[GGA-PBEsol] Zn4Cu3 in I4/mmm, #139: N(E) within ~0.2 eV of E_F = 0.235 states/eV per atom
[rVV10] O in I4/mmm, #139: N(E) within ~0.2 eV of E_F = 0.426 states/eV per atom, Fermi velocity averaged over the Fermi surface = 5.146 10⁵ m/s
[GGA-PBEsol] Sc5Au4In in P4/mmm, #123: N(E) within ~0.2 eV of E_F = 0.789 states/eV per atom
[r²SCAN] MoRu3 in P63/mmc, #194: N(E) within ~0.2 eV of E_F = 0.915 states/eV per atom
[r²SCAN] Y2MnNi4As3 in P-4m2, #115: N(E) within ~0.2 eV of E_F = 0.532 states/eV per atom, spin polarization ratio near the Fermi energy = 9.73 %, largest atomic spin magnetic moment = 3.659 μB
[r²SCAN+rVV10] Ni4SnSb in P4mm, #99, +4.5% shear strain between [001] and [110]: N(E) within ~0.2 eV of E_F = 0.659 states/eV per atom, E_strained − E_unstrained = 3.946 meV/atom, shearing stress = 1.882 GPa
[r²SCAN] Ce2HfN2S2 in I4/mmm: N(E) within ~0.2 eV of E_F = 1.222 states/eV per atom, spin polarization ratio near the Fermi energy = 97.75 %, largest atomic spin magnetic moment = 0.942 μB
[GGA-PBEsol] BaInAlGe2 in P3m1: N(E) within ~0.2 eV of E_F = 0.139 states/eV per atom, shear modulus (VRH average) = 25.32 GPa, Hill-averaged Young's modulus = 65.09 GPa, c11 = 96.63 GPa, c12 = 28.99 GPa, c13 = 28.92 GPa
[LDA] TaMoIr2 in Cmmm, #65: N(E) within ~0.2 eV of E_F = 0.730 states/eV per atom, Fermi velocity averaged over the Fermi surface = 5.487 10⁵ m/s
[PBEsol+SOC] MgNi5, (010)-oriented slab, about 11 Å thick, with Pt for the outermost Ni: N(E) within ~0.2 eV of E_F = 1.165 states/eV per atom, largest atomic spin magnetic moment = 0.474 μB, maximum absolute m_orb over all atomic sites = 0.043 μB
[AM05] SrGa5 in P6/mmm, #191: N(E) within ~0.2 eV of E_F = 0.410 states/eV per atom
[AM05] Ru2NiAl3 in P4/mmm, #123: N(E) within ~0.2 eV of E_F = 0.600 states/eV per atom
[LDA] BaAg2InSn in I-4m2: N(E) within ~0.2 eV of E_F = 0.555 states/eV per atom
[GGA-PBEsol] Au3Sb2 in Ibam: N(E) within ~0.2 eV of E_F = 0.409 states/eV per atom
[AM05+SOC] Ba2RuRhSn2 in P-4m2, #115, on the lattice of Ba2RuRhGe2: N(E) within ~0.2 eV of E_F = 0.853 states/eV per atom
[MGGAC] W2CuPd3 in Pmm2, #25, on the lattice of W2PtPd3: N(E) within ~0.2 eV of E_F = 0.559 states/eV per atom
[GGA-PBEsol] Ba2Cu2CoO2S2 in I4/mmm, #139, at 9 GPa: N(E) within ~0.2 eV of E_F = 0.333 states/eV per atom, spin polarization ratio near the Fermi energy = -52.75 %, largest atomic spin magnetic moment = 1.489 μB; vs measured: Ba2Cu2CoO2S2 (I4/mmm) at ambient pressure: ordered moment = 4.5 μB (for Co, 5 K, powder neutron diffraction)
[optB88-vdW] epsilon-Au3In: N(E) within ~0.2 eV of E_F = 0.321 states/eV per atom
[HSE06] CrMoRu6 in P-6m2, #187, +3% uniaxial strain along [11-20], other dimensions held (remark: doubtful: this method may have relaxed the cell to another structure than the given one): N(E) within ~0.2 eV of E_F = 0.762 states/eV per atom, E_strained − E_unstrained = 15.15 meV/atom, uniaxial normal stress (compression negative) = 13.87 GPa
[GGA-PBEsol] Hf2Ti3Ge4(010) surface in P21/c, #14, 13.7 Å film: N(E) within ~0.2 eV of E_F = 0.749 states/eV per atom
[optB88-vdW] AgIn2Sb in Cm, #8: N(E) within ~0.2 eV of E_F = 0.443 states/eV per atom
[HSE06] ordered Zn2PdGa0.5Al0.5 in P-6m2, #187: N(E) within ~0.2 eV of E_F = 0.200 states/eV per atom
[TM] TiGa2Al3 in P-4m2: N(E) within ~0.2 eV of E_F = 0.395 states/eV per atom
[HSE12] YTiHfIr2 in I-4m2, #119, on the lattice of YTiNbIr2: N(E) within ~0.2 eV of E_F = 0.568 states/eV per atom
[GGA-PBEsol] BaAl2NbO6 in I-42m, #121, at 2 GPa: N(E) within ~0.2 eV of E_F = 0.579 states/eV per atom
[GGA-PBEsol] NiAg3InBi in P3m1, #156: N(E) within ~0.2 eV of E_F = 0.418 states/eV per atom
[r²SCAN] NiS2, (100) film, about 9 Å thick, with Se for the outermost S: N(E) within ~0.2 eV of E_F = 0.662 states/eV per atom
[r²SCAN] Co2Zn2Ge in P-3m1, #164, -0.8% uniaxial strain along [11-20]: N(E) within ~0.2 eV of E_F = 0.572 states/eV per atom, E_strained − E_unstrained = 0.469 meV/atom, uniaxial normal stress (compression negative) = -1.366 GPa
[PBEsol+SOC] Ni3Si in Fm-3m, #225: N(E) within ~0.2 eV of E_F = 0.666 states/eV per atom
[TM] FeTiAs in P-62m: N(E) within ~0.2 eV of E_F = 0.719 states/eV per atom, spin polarization ratio near the Fermi energy = -17.23 %, largest atomic spin magnetic moment = 2.310 μB
[BLYP] AuSe2 in P63/mmc, #194: N(E) within ~0.2 eV of E_F = 0.615 states/eV per atom
[HSE06] Sc2SbSe in R-3m, #166, -2.4% biaxial strain in the (11-20) plane: N(E) within ~0.2 eV of E_F = 0.383 states/eV per atom, Fermi velocity averaged over the Fermi surface = 6.098 10⁵ m/s, E_strained − E_unstrained = 13.09 meV/atom, avg. in-plane stress (+ = tension) = -4.045 GPa